* hexagonal SeZr2 in No. 194: LDA volume per atom 20.8 Å^3/atom; vs measured: SeZr2 (Pnnm): volume 19.98 Å³/atom (diffraction)